First-principles data

InSn3Se6 (P21/m) by r2SCAN+rVV10 => states at the Fermi level per eV per atom of its element (In 5s) 0.12, states at the Fermi level per eV per atom of its element (In 5p) 0.043, states at the Fermi level per eV per atom of its element (Sn 5s) 0.069, states at the Fermi level per eV per atom of its element (Sn 5p) 0.034, states at the Fermi level per eV per atom of its element (Se 4p) 0.092
Ba₃Sn₁₃ (Amm2, no. 38) by r2SCAN => states at the Fermi level per eV per atom of its element (Ba 5d) 0.35, states at the Fermi level per eV per atom of its element (Sn 5s) 0.067, states at the Fermi level per eV per atom of its element (Sn 5p) 0.42
YWN₃(001) surface (C2/c, no. 15), thickness t = 5.8 Å by PBEsol => theoretical band gap 1.66 eV
HfNb2Si2C5 (R3m) by optPBE-vdW (remark: doubtful: the average over energy may be far from the value at the Fermi level itself, and can even change the other way) => density of states within about 0.2 eV of the Fermi level 0.387 states/eV per atom
SrNiSi₃ (I4mm, no. 107) by r2SCAN => volume 17.0 Å³ per atom
Sr₄BiNTe (I4mm, no. 107) by r2SCAN+rVV10 => electron density of states mass 0.38 m_e, effective density of conduction states at 300 K 5.9e+18 per cm³, distance to the next conduction band 0.51 eV, hole mass 0.83 m_e, hole density of states mass 1.3 m_e, effective density of valence states at 300 K 3.9e+19 per cm³
Ag2MgSnS4 (I-4), Al on Sn's site by r2SCAN with HSE06 band edges => transition level above valence band (0/-1) 0.09 eV, transition level below conduction band (0/-1) 1.83 eV
CsLi₂SeBr (I4mm, no. 107) by HSE06 => theoretical band gap 4.22 eV
Mg₃Cu₂(101) surface (P4₂/mnm, no. 136) by r2SCAN => surface energy 0.98 J/m²
CaAg4Al6 (P-6m2) by r2SCAN => volume 18.3 Å³ per atom
SrCaAu2Sb2 (P-3m1) by r2SCAN+rVV10 (remark: metallic, and in good metals electrons carry most of the heat) => bulk over shear modulus 1.87, longitudinal sound speed 3.55 km/s, transverse sound speed 1.98 km/s, mean sound speed 2.21 km/s, Debye temperature 221 K, minimum lattice thermal conductivity 0.47 W/(m K)
CaCrH6 (R-3) by r2SCAN => mean distance to the nearest neighbour 1.780 Å, lattice constant c 8.567 Å, mean distance from the H site to its first shell of neighbours 1.701 Å
PrMn₂Ge₂ (I4/mmm, no. 139) by r2SCAN => largest spin moment within a sphere without 4f moments 3.67 μB
Mg₂₀Sb₁₃ (R3̄m, no. 166), element: Sb by r2SCAN+rVV10 => range of the isomer shifts of ¹²¹Sb's sites 0.59 mm/s, quadrupole coupling of ¹²¹Sb 13.54 mm/s
Y2TeSe2 (Immm) by r2SCAN's bands fitted to HSE06's (with spin-orbit coupling) => band gap of the bands used, in HSE06 with spin-orbit coupling 2.04 eV
ordered SrSe₀.₂S₀.₈ (C2/m, no. 12), 300 K by r2SCAN+rVV10 => median free path (heat carriers) 47 nm, median speed (heat carriers) 2.5 km/s, median lifetime (heat carriers) 18 ps
Sr₂Au₂In (C2/c, no. 15) by r2SCAN => interband ε2 (0.5 eV) 75, interband ε2 (0.75 eV) 58, interband ε2 (1 eV) 38, interband ε2 (1.25 eV) 26, interband ε2 (1.5 eV) 21, interband ε2 (2 eV) 10
Sr2Ti2O5 (C2/m) by r2SCAN+U => electrons per atom (filled shells, Ti 3d) 2.2, band centre from the Fermi level (filled shells, Ti 3d) -4.67 eV, electrons per atom (filled shells, O 2p) 5.1, band centre from the Fermi level (filled shells, O 2p) -5.33 eV
Ag2SiF6 (C2/m), electrons by r2SCAN + SOC => Seebeck coefficient at 900 K (doping 1e+18 per cm³) -562 μV/K, Seebeck coefficient at 900 K (doping 1e+19 per cm³) -365 μV/K, Seebeck coefficient at 900 K (doping 1e+20 per cm³) -179 μV/K
C₄H₄Cl₂ (P1̄, no. 2) by GW (G₀W₀@r2SCAN) => theoretical band gap 5.39 eV
CoBiS (Pmn2₁, no. 31), +0.75% equibiaxial strain in (010) by PBEsol => volume 17.7 Å³ per atom
LiThNSe (R-3m) by r2SCAN => lowest optical phonon at the zone centre (negative if imaginary) 83.18 cm⁻¹
rock-salt PbSe (Fm-3m) by r2SCAN+rVV10 => lattice constant a 6.140 Å, density 8.210 g/cm³, mean distance to the nearest neighbour 3.070 Å, shortest distance from Pb to its first shell of neighbours 3.070 Å, longest distance from Pb to its first shell of neighbours 3.070 Å [expt.: a = 6.125 Å (cubic), density = 8120 kg/m³]
Rb₃Mg₂H₇ (I4/mmm, no. 139) by r2SCAN shifted to the HSE06 gap => refractive index at 589 nm (across c) 1.81, refractive index at 589 nm (along c) 1.80
AuSbS₂ (Pnma, no. 62), pressure: 3 GPa by GLLB-SC => theoretical band gap 1.58 eV
NiUSe₃ (Pnma, no. 62) by r2SCAN => volume 21.4 Å³ per atom
Ag₅ZnGa₂ (Immm, no. 71) by r2SCAN => interband ε2 (0.5 eV) 94, interband ε2 (0.75 eV) 58, interband ε2 (1 eV) 45, interband ε2 (1.25 eV) 30, interband ε2 (1.5 eV) 24, interband ε2 (2 eV) 17
AlB2-type MnB2 (P6/mmm), +3.38% shear strain between [0001] and [11-20] by optB88-vdW => density of states within about 0.4 eV of the Fermi level 0.285 states/eV per atom, largest spin moment on one atom 2.273 μB, energy relative to the unstrained cell 3.395 meV/atom, shear stress 4.199 GPa [expt.: unstrained MnB2 (P6/mmm): ordered moment = 2.6 μB (for Mn, by neutron diffraction)]
CsLaTe₂ (R3̄m, no. 166) by derived from AMSET without the carriers' screening of phonons (r2SCAN's bands fitted to HSE06's, with spin-orbit coupling), and from the phonons' Boltzmann equation (r2SCAN+rVV10) => peak figure of merit with holes at 600 K for the lattice scaled from 300 K 0.125
K₂BaCr₂O₈ (R3̄m, no. 166) by r2SCAN => theoretical band gap 3.23 eV
Cu₄Au₄Sn (I4/m, no. 87) by r2SCAN (remark: metallic, and in good metals electrons carry most of the heat) => bulk over shear modulus 7.50, longitudinal sound speed 3.25 km/s, transverse sound speed 1.09 km/s, mean sound speed 1.24 km/s, Debye temperature 148 K, minimum lattice thermal conductivity 0.48 W/(m K)
Zn₄V₂O₉ (P2₁, no. 4) by r2SCAN => mean Bader charge (Zn) 1.39 e, mean Bader charge (V) 2.28 e, mean Bader charge (O) -1.13 e